DFT results

At the HSE06 level, LiAg2VS4 (I-42m) shows a calculated VBM–CBM gap of 1.15 eV.
At the r2SCAN + spin-orbit coupling level, CrRh9Pt2 (P4/mmm) shows a total spin magnetisation (μ₀M_spin) of 0.05 T.
At the r2SCAN+rVV10 level, NiPS3 (C2/m) (at 600 K) shows a median speed of heat-carrying phonons along the lowest-κ direction of 2.0 km/s and a median lifetime of phonons carrying heat along the worst-conducting direction of 23 ps.
At the r2SCAN level, SrCuP (P63/mmc) shows a pressure dependence ∂ν_i/∂P of the highest-frequency vibration of 8.3 cm-1/GPa, a γ_i of the highest-frequency mode of 2.24, a smallest Gruneisen parameter of phonon modes at 50 cm-1 and above of 0.84 and a K of 71 GPa.
According to r2SCAN with HSE06 band edges, F on S's site in AgCd2AlS4 (I-42m) (in the growth that favours it most) (remark: further charges may be stable) has a defect formation energy ΔH_D,q (q = +1, E_F = E_V) of 0.20 eV and a defect formation energy ΔH_D,q (q = -1, E_F = E_V) of 4.09 eV.
At the r2SCAN level, Y2Al (Pnma) shows a DOS at E_F of 0.78 per eV per atom.
According to r2SCAN, Zr3Cu4Si4 (Immm) has a bulk resistivity times mean free path along the axis where the product is largest of 23.2 ×10⁻¹⁶ Ω m².
At the MACE-MPA-0 (machine-learned potential) level, Cs2Hg3Sn2S8 (P-1) shows a frequency of the lowest Γ-point optical mode (negative values denote imaginary frequencies) of 23.39 1/cm.
At the r2SCAN level, TlPd2S3 (R-3m) shows a m_e* (DOS) of 1.1 m_e, an electron effective density of states (Nc) at 300 K of 2.8e+19 per cm³, an energy separation between the two lowest conduction bands of 0.10 eV, an effective mass of holes of 0.77 m_e, a valence-band density-of-states effective mass of 1.4 m_e and an effective density of states at the valence band edge at 300 K of 4.1e+19 per cm³.
According to r2SCAN + spin-orbit coupling, free holes in C10H8AgClN2 (C2/c) has a S (300 K, doping 1e+18 cm⁻³) of 708 uV/K, a S (300 K, doping 1e+19 cm⁻³) of 510 uV/K, a S (300 K, doping 1e+20 cm⁻³) of 311 uV/K and a S (300 K, doping 1e+21 cm⁻³) of 109 uV/K.
At the r2SCAN+U level, Sc3VO6 (R-3) shows a pressure dependence ∂ν_i/∂P of the highest-frequency vibration of 4.7 cm-1/GPa, a γ_i of the highest-frequency mode of 1.27, a smallest Gruneisen parameter of phonon modes at 50 cm-1 and above of -0.4 and a K of 188 GPa.
According to r2SCAN with HSE06 band edges, a vacant N site (Va_N) in L-Mg2NF (remark: further charges may be stable) has a PL band width W(300 K) for electron capture by the +2 state of 0.58 eV.
According to r2SCAN+rVV10, C10H10N2O3 (P-1) has a second-order elastic constant C24 of 2.9 GPa, a second-order elastic constant C25 of -2.4 GPa, a second-order elastic constant C26 of 0.2 GPa, a second-order elastic constant C34 of 19.5 GPa, a second-order elastic constant C35 of 7.0 GPa and a second-order elastic constant C36 of 2.0 GPa.
According to r2SCAN, the (0001) face of D019 Fe3Ge (P63/mmc) has a workfunction of 4.70 eV.
According to HSE06, SrCaYBiO6 (P-4n2) has a calculated E_g^dir of 3.96 eV, a calculated electronic band gap E_g with SOC included of 3.87 eV and a calculated SOC-corrected minimum direct gap of 4.00 eV.
At the DD-r2SCANH with spin-orbit coupling level, cubic RuO4 shows a lowest direct band-to-band transition energy minus band gap in DD-r2SCANH of 0.00 eV.
At the r2SCAN level, HfCuSn (P63mc) shows a ħω_p (intraband, unscreened) of 3.25 eV, a lowest principal unscreened plasma frequency of 2.30 eV, a ħω of the lowest plasmon of 15.54 eV, a solar-weighted absorptance of an optically thick sample of 49 %, a light transmittance τ_v of a 10 nm layer of 27 % and a width of the energy range where the principal components of Re ε differ in sign of 0.00 eV.
At the r2SCAN level, BaGa2O4 (P63) shows an average volume per atom of 15.7 Å³/atom.
At the RS-DDH level, Mg2PN3 (Cmc21) (-1.2% [010] uniaxial strain) shows a calculated VBM–CBM gap of 5.83 eV. In experiments on unstrained Mg2PN3 (Cmc21), the optical gap is 5.0 eV (at an unstated temperature, by diffuse reflectance spectroscopy).
According to r2SCAN, ZnHfN2 (P3m1) has a 1D u_rms(Zn) at 298 K of 0.083 angstrom, a 1D u_rms(Hf) at 298 K of 0.060 angstrom and a 1D u_rms(N) at 298 K of 0.064 angstrom.
According to the study of doping limits (r2SCAN, against HSE06's band edges), CuAlSeS (I212121) has an E_CBM − E_pin for n-type doping of 1.225 eV and a VBM-referenced Fermi energy at the hole-doping limit of -0.14 eV.
According to r2SCAN+rVV10, Mg3Pd4Sb (R-3m) has a ρ of 7.96 g cm⁻³, an energy relative to competing phases of 1 meV per atom, a crystal binding energy relative to isolated atoms of 3.92 eV atom⁻¹ and a DOS(E_F) of 0.26 per eV per atom.
At the r2SCAN+rVV10 level, Li3PaNp2Te6 (C2/m) shows an abs(m_spin) on Pa (SOC) of 1.23 μB, an abs(m_spin) on Np (SOC) of 3.76 μB and a net spin magnetisation including spin-orbit coupling of 9.66 μB per formula unit.
According to r2SCAN, TiTaCr (Imma) has an average volume per atom of 16.3 Å³/atom.